Ionization energy
- germanium: 7.90 eV
- actinium: 5.38 eV